First-principles data

Ca2AlF7 (Pnma, #62) was studied in a calculation of Ce³⁺'s light (PBEsol ΔSCF and a learned potential's force constants), where its spectral width of each of the two Ce³⁺ luminescence bands at T = 300 K equals 142 meV.